Calculated properties

Measurements on CaH2 (Pnma) find a formation enthalpy of -44.5 kcal/mol, or -0.643 eV/atom (298 K). PBEsol predicts that calcium dihydride (#225) has a formation enthalpy of -0.58 eV per atom.
Experiment gives Sr2CrSbO6 (P-1) an ordered moment of 2.368 μB (for Cr, 2 K, neutron powder diffraction). r²SCAN predicts that Sr2CrSbO6 (R-3) has a maximum local magnetic moment of 2.41 Bohr magnetons, a saturation magnetisation μ_0M_s of 0.00 T and an energy advantage of parallel spin alignment over the best alternative arrangement of -0.4 meV per magnetic atom.
r2SCAN+rVV10 gives BaTh2Se5 (Pmc21) a mass density of 7.20 g cm⁻³ and an atomisation energy per atom of 5.67 eV per atom.
r2SCAN+rVV10 predicts that Be$_{2}$LiKF$_{6}$ (#88) has a total (electronic + ionic) dielectric constant of 5.3.
LDA gives CaAl2Si2-type Cd$_{2}$BaAs$_{2}$ an average volume per atom of 25.9 A^3/atom.
r²SCAN gives wurtz-stannite MnCu$_{2}$SiSe$_{4}$ an average volume per atom of 21.7 A^3/atom.
When PbO2 (P42/mnm) is measured, the volume is 13.87 Å³/atom (diffraction). r²SCAN predicts that pyrite-type PbO2 (Pa-3) has an average volume per atom of 12.9 A^3/atom.
r²SCAN gives Sn2CdSrO6 (R3) a m$_{e}$* of 0.28 m0.